crystal; space group; system; theory; result; observed
Tl2CoPdCl6; P4/mmm, #123; -; r2SCAN linear response, Monte Carlo; Néel temperature by linear response 558 K; -
AlB3N4; -; 2D slab; DFT (PBEsol); ionization potential 5.67 eV; -
ordered Y2GeBr0.5Cl1.5; P3m1, #156; -; HSEsol; volume 27.5 Å³ per atom; -
DyS; Fm-3m; -; r2SCAN meta-GGA; "width of the clear window above the lowest plasmon 0.00 eV; width of the hyperbolic range of photon energy 0.00 eV; chroma C* 26; lightness L* 92; redness a* -5; yellowness b* 26"; -
alpha-Ti; P63/mmc; +0.8% biaxial strain in the (0001) plane; WC; lowest optical phonon at the zone centre (negative if imaginary) 118.8 cm⁻¹; -
antifluorite Li2Se; -; -; r2SCAN+SOC; volume 17.9 Å³ per atom; volume 18.05 Å³/atom (diffraction)
α-ZrNCl; -; -; Boltzmann equation in r2SCAN+rVV10; mean lattice thermal conductivity at 300 K by the Boltzmann equation in r2SCAN 11.30 W/(m K); -
ScYAlN3; P3m1; -; PET-MAD-S 1.6 (machine-learned potential); "lowest optical phonon at the zone centre (negative if imaginary) 151.5 cm⁻¹; mean lattice thermal conductivity at 300 K 6.233 W/(m K); lattice thermal conductivity across the c axis at 300 K 5.823 W/(m K); lattice thermal conductivity along the c axis at 300 K 7.053 W/(m K); mean lattice thermal conductivity at 300 K with a single isotope of each element 6.234 W/(m K)"; -
RbAgCdS2; P21/c, #14; -; r2SCAN+rVV10; computed least direct gap 1.15 eV; -
SrSn3; P4mm, #99; -; r2SCAN meta-GGA; volume 30.0 Å³ per atom; -
ordered AlP0.25As0.75; I-42m, #121; -; GFN1-xTB (tight binding); lowest optical phonon at the zone centre (negative if imaginary) 67.47 cm⁻¹; -
CrV2O5; Cc, #9; -; r2SCAN meta-GGA; energy of formation -2.57 eV per atom; -
KTP-type KGeO(PO4); -; -; r2SCAN meta-GGA; "density 3.69 g/cm³; energy above competing phases -24 meV/atom; cohesive energy 5.03 eV/atom"; -
MnPd2Zn; I4/mmm, #139; -; r2SCAN meta-GGA; energy of formation -0.57 eV per atom; -
KWSbO6; P-1, #2; -; HSE06 hybrid DFT; computed band gap 4.13 eV; -
Ca3NSb; Pm-3m; -3% biaxial strain in the (111) plane, other dimensions held; r2SCAN meta-GGA; "hole mass (harmonic mean over directions) 0.192 m_e; energy relative to the unstrained cell 21.77 meV/atom; mean in-plane stress, positive in tension -5.489 GPa"; -
Ba5Zr2O9; P2/c, #13; -; r2SCAN meta-GGA; energy of formation -3.28 eV per atom; -
KAlO2; P41212, #92; -; HSE06 hybrid DFT; computed least direct gap 5.64 eV; -
Y2GeI2; R-3m, #166; -; r2SCAN+rVV10; mean electron mass within the layers 0.26 mₑ; -
CdVF4; P2/c, #13; -; r2SCAN+U; energy of formation -2.72 eV per atom; -
LiSiNO; Pca21; -; DFT (PBEsol); computed band gap 5.36 eV; -
BaMg3In2; P6/mmm, #191; -; DFT (PBEsol); volume 27.9 Å³ per atom; -
Ra9Pr4W11O48; P-4, #81; -; r2SCAN meta-GGA; "density 7.31 g/cm³; energy above competing phases 15 meV/atom"; -
LiAsCl6; R-3, #148; -; DFT (PBEsol); lowest optical phonon at the zone centre (negative if imaginary) 77.94 cm⁻¹; -